Q: What does DFT (r2SCAN) give for ZnAu$_5$Sc$_6$ in Cmmm, #65?
A: The average volume per atom is 19.3 A^3/atom.

Q: What does DFT (r2SCAN) give for ScMg$_6$LiO$_8$ in P4/mmm, #123?
A: The average volume per atom is 9.4 A^3/atom.

Q: What does r2SCAN+rVV10 give for SiBi$_4$Se$_7$ in P$\bar{3}$m1, #164 (-3% biaxial strain in the (0001) plane)?
A: The average volume per atom is 26.7 A^3/atom.

Task: estimate the DFT (r2SCAN) result for Os$_4$ScSi$_2$ in P4$_2$/mnm, #136.
Answer: average volume per atom 15.1 A^3/atom

Q: What does r2SCAN+rVV10 give for BaZrSeS2 in P4/mbm?
A: The average volume per atom is 25.8 A^3/atom.

Task: estimate the DFT (r2SCAN) result for Y$_2$PSe in I4$_1$/amd, #141.
Answer: average volume per atom 23.4 A^3/atom

Q: What does LDA+U give for NiLaO$_2$ in P4/mmm, #123 (-1.6% biaxial strain in the (001) plane) (remark: doubtful)?
A: The average volume per atom is 12.3 A^3/atom.

Task: estimate the DFT (r2SCAN) result for zinc-blende carborundum.
Answer: average volume per atom 10.3 A^3/atom
Measurements on SiC (F-43m) find a volume of 10.35 Å³/atom (diffraction).

Task: estimate the r2SCAN+rVV10 result for InBiPb$_2$S$_5$ in Cmc2$_1$, #36.
Answer: average volume per atom 24.7 A^3/atom

Q: What does DFT (r2SCAN) give for V$_2$ErNa$_3$O$_8$ in P2$_1$/c, #14?
A: The average volume per atom is 13.5 A^3/atom.

Task: estimate the SevenNet-0 (machine-learned potential) result for GaInCa$_2$N$_2$ in P4mm, #99 (at 3 GPa).
Answer: average volume per atom 16.8 A^3/atom

Task: estimate the DFT (PBEsol) result for CoNiCuAl2 in P3m1 (at 6 GPa).
Answer: average volume per atom 12.4 A^3/atom

Q: What does DFT (r2SCAN) give for Ag$_3$CaSi in I4mm, #107?
A: The average volume per atom is 20.5 A^3/atom.

Q: What does DFT (r2SCAN) give for molybdenum monophosphide in P$\bar{6}$m2, #187 (+1% biaxial strain in the (11-20) plane)?
A: The average volume per atom is 14.6 A^3/atom.
Experiment gives unstrained MoP (P-6m2) a volume of 14.35 Å³/atom (diffraction).

Q: What does HSE06+D3 give for Pr$_2$Te$_4$O$_{11}$ in C2/c, #15?
A: The average volume per atom is 15.0 A^3/atom.
Measurements on Pr2Te4O11 (C2/c) find a volume of 15.30 Å³/atom (diffraction).

Task: estimate the DFT (PBEsol) result for Ta3NbN4 in Imm2 (-0.5% biaxial strain in the (010) plane).
Answer: average volume per atom 10.6 A^3/atom